Computed values

## zincblende ZnSe, at a pressure of 2 GPa
GGA-PBEsol results
lattice parameter along the a axis: 5.578 angstrom
mass density: 5.525 g cm⁻³
average nearest-neighbor distance: 2.415 angstrom
distance from zinc to the closest atom in its first coordination shell: 2.415 angstrom
distance from zinc to the furthest atom in its first coordination sphere: 2.415 angstrom
ΔV/V: -2.784 %
observed: ZnSe (cubic, F-43m) at ambient pressure: a = 5.668 Å (300 K), density 5.264 g/cm³ (single crystal, 300 K)

## L12 Pt3Sn (Pm-3m), at 12 GPa
GGA-PBEsol results
lattice parameter along the a axis: 3.946 angstrom
mass density: 19.03 g cm⁻³
average nearest-neighbor distance: 2.790 angstrom
distance from tin to the closest atom in its first coordination shell: 2.790 angstrom
distance from tin to the furthest atom in its first coordination sphere: 2.790 angstrom
ΔV/V: -4.495 %
observed: Pt3Sn (cP4, Pm-3m) at ambient pressure: a = 3.99 Å

## ilmenite-type MgGeO3 (R-3), at 8 GPa
GGA-PBEsol results
lattice parameter along the a axis: 4.905 angstrom
lattice constant c: 13.51 angstrom
mass density: 5.131 g cm⁻³
average nearest-neighbor distance: 1.879 angstrom
distance from germanium to the closest atom in its first coordination shell: 1.852 angstrom
distance from germanium to the furthest atom in its first coordination sphere: 1.944 angstrom
observed: MgGeO3 (R-3) at ambient pressure: a = 4.937, c = 13.741 Å (298 K, X-ray powder diffraction); MgGeO3 (ilmenite, R-3) at ambient pressure: density 4.97 g/cm³

## fluorite-type PtSn<sub>2</sub> (Fm-3m)
GGA-PBEsol results
lattice parameter along the a axis: 6.452 angstrom
mass density: 10.70 g cm⁻³
average nearest-neighbor distance: 2.794 angstrom
observed: a = 6.425 Å (fluorite type)

## L12 ScAl3 (Pm-3m)
GGA-PBEsol results
lattice parameter along the a axis: 4.068 angstrom
mass density: 3.105 g cm⁻³
average nearest-neighbor distance: 2.877 angstrom
mean separation ⟨d⟩ between scandium and its 12 closest neighbors: 2.877 angstrom
observed: a = 4.103 Å (L12 ordered cubic, 300 K), density 3.032 g/cm³ (X-ray density)

## zinc-blende CdTe (F-43m), at 1.5 GPa
GGA-PBEsol results
lattice parameter along the a axis: 6.421 angstrom
mass density: 6.022 g cm⁻³
average nearest-neighbor distance: 2.780 angstrom
distance from cadmium to the closest atom in its first coordination shell: 2.780 angstrom
distance from cadmium to the furthest atom in its first coordination sphere: 2.780 angstrom
ΔV/V: -3.262 %
observed: CdTe (F-43m) at ambient pressure: density 5.8 g/cm³ (approximate, rounded value); CdTe (β, cubic, F-43m) at ambient pressure: a = 6.48 Å

## theta-TaN (P-6m2), at a pressure of 3 GPa
r²SCAN results
lattice parameter along the a axis: 2.928 angstrom
lattice constant c: 2.878 angstrom
mass density: 15.16 g cm⁻³
average nearest-neighbor distance: 2.220 angstrom
distance from tantalum to the closest atom in its first coordination shell: 2.220 angstrom
distance from tantalum to the furthest atom in its first coordination sphere: 2.220 angstrom
observed: TaN (P-6m2) at ambient pressure: a = 2.938, c = 2.883 Å (diffraction); TaN (phase not stated) at ambient pressure: density 14.4 g/cm³

## NaLiGe<sub>2</sub>Si<sub>2</sub>N<sub>6</sub> (Cm)
GGA-PBE results
lattice parameter along the a axis: 5.609 angstrom
b: 9.649 angstrom
lattice constant c: 5.019 angstrom
cell angle beta (conventional cell): 90.09 deg

## YB6 (Pm-3m)
GGA-PBEsol results
lattice parameter along the a axis: 4.076 angstrom
mass density: 3.771 g cm⁻³
average nearest-neighbor distance: 1.817 angstrom
distance from yttrium to the closest atom in its first coordination shell: 2.994 angstrom
distance from yttrium to the furthest atom in its first coordination sphere: 2.994 angstrom
observed: a = 4.103 Å (CaB6 type), density 3.67 g/cm³ (CaB6 type)

## CuAl<sub>7</sub> (C2/m)
r²SCAN results
lattice parameter along the a axis: 9.650 angstrom
b: 5.587 angstrom
lattice constant c: 4.798 angstrom

## Cs<sub>2</sub>AgBiCl<sub>6</sub> double perovskite
r²SCAN results
lattice parameter along the a axis: 10.80 angstrom
mass density: 4.189 g cm⁻³
average nearest-neighbor distance: 2.921 angstrom
observed: a = 10.751 Å (single crystal, 293 K, single-crystal X-ray diffraction)

## Cu3Au-type ScPt<sub>3</sub>
GGA-PBEsol results
lattice parameter along the a axis: 3.951 angstrom
mass density: 16.96 g cm⁻³
average nearest-neighbor distance: 2.794 angstrom
observed: a = 3.958 Å (ordered Cu3Au type)